compound; symmetry; case; method; remark; result; measured
amorphous Si63Mg37 oxynitride with 10% N; -; -; r2SCAN; a learned potential made the glass; formation energy -2.716 eV/atom; -
La₃Cu₂In; No. 123; -; r2SCAN; -; "resistivity times mean free path along worst axis 17.1 ×10⁻¹⁶ Ω m²; spin polarisation of current -12 %"; -
Ca2Ni6BP; R-3m; -; r2SCAN; -; "field gradient Vzz (P) -3.90 ×10²¹ V/m²; field gradient's asymmetry (P) 0.00"; -
Ca0.5Pb0.5Zr0.25Ge0.75O3/LaAl0.75Y0.25O3 on LaAl0.75Y0.25O3(001); -; -; a dielectric-dependent hybrid + SOC; -; "hole barrier from the first layer into the second 0.985 eV; calculated first layer's gap 3.600 eV; calculated second layer's gap 6.394 eV"; -
Na₂TiI₆; No. 14; -; r²SCAN+rVV10; -; volume 34.5 Å³ per atom; -
Sr2InTeO6; P21/c; -; r2SCAN; -; "wavelength (dip in reflectance) 450 nm; reflectance (dip in reflectance) 8 %"; -
CaRuFeP2; I-4m2; neutral Ru-on-P antisite, 25-atom cell; r2SCAN; doubtful; "density of states within about 0.4 eV of the Fermi level 0.528 states/eV per atom; spin polarisation near the Fermi level -3.24 %; net spin moment of the cell 2.236 μB; largest spin moment on one atom 2.038 μB"; -
Ag6Br5F; P3m1; -; r²SCAN+rVV10; -; hole mass (in the ab plane) 1.2 m_e; -
CaHfRuO₆; No. 163; -; r2SCAN; -; "plasma frequency 1.11 eV; rms Fermi velocity 1.14 ×10⁵ m/s; resistivity times mean free path 48.0 ×10⁻¹⁶ Ω m²; lowest plasma frequency 0.89 eV; highest plasma frequency 1.47 eV; resistivity times mean free path along best axis 28.2 ×10⁻¹⁶ Ω m²"; -
CaCd₂Al₂Se₆; No. 1; -; PET-OMAD-S (machine-learned potential); without LO-TO splitting; highest zone-center phonon 378 cm⁻¹; -
cobaltosic oxide; No. 227; -; HSEsol; without LO-TO splitting; highest zone-center phonon 757 cm⁻¹; highest zone-centre phonon 688 cm⁻¹ (cubic spinel, powder, Raman spectroscopy)
Sr3YCoO6; R-3c; -; r²SCAN+U; -; "electron density of states mass 19 m_e; effective density of conduction states at 300 K 2e+21 per cm³; distance to the next conduction band 0.00 eV; hole mass 2.8 m_e; hole density of states mass 2.6 m_e; effective density of valence states at 300 K 1e+20 per cm³"; -
AuGaSe2; Cc; -; r²SCAN+rVV10; without LO-TO splitting; highest zone-center phonon 271 cm⁻¹; -
calcium nitride chloride; No. 166; -; r2SCAN; -; "electron Frohlich coupling 1.96; electron polaron binding 108 meV; electron polaron mass 0.90 m_e; mean longitudinal polar phonon 53 meV"; -
BaZnGa₃; No. 107; -; r2SCAN; -; "width of hyperbolic range 0.00 eV; mean interband ε2 from 800 to 2500 nm 23"; -
R3̄m B₆As(101̄1)/Fm3̄m SrO(100) interface; -; -; r²SCAN+rVV10; -; "work of separation 0.54 J/m²; shortest distance across 3.12 Å; interface dipole 1.71 eV"; -
Ba₂ZnO₃; No. 62; constrained to the Sr₂ZnO₃ lattice; r2SCAN; without LO-TO splitting; highest zone-center phonon 567 cm⁻¹; -
tetragonal zirconium oxide sulfide; -; (101) surface, S termination above O, from the bulk band edges; r2SCAN; -; surface electron affinity 5.24 eV; -
Mg₂Zn₅S₄Se₃; No. 160; -; PET-MAD-S 1.6 (machine-learned potential); -; formation energy -1.11 eV per atom; -
BiFeS₃; No. 54; -; r²SCAN+rVV10; -; volume 23.9 Å³ per atom; -
Cu₂NbVO₆; No. 146; -4.5% [0001] uniaxial strain, lateral dimensions fixed; rev-vdW-DF2; doubtful; hole mass (harmonic mean over directions) 2.643 m_e; -
Rh₅Ir₄; No. 139; -; r2SCAN; -; bulk modulus 324 GPa; -
calcium thiosilicate; No. 70; -; r2SCAN; -; "electron mass (along b) 0.35 m_e; electron mass (along c) 0.99 m_e; electron mass (along a) 2.4 m_e"; -
bikitaite (LiAlSi₂O₆·H₂O); No. 1; -; r2SCAN; -; "elastic constant (C45) 3.1 GPa; elastic constant (C46) -0.7 GPa; elastic constant (C56) -2.1 GPa"; -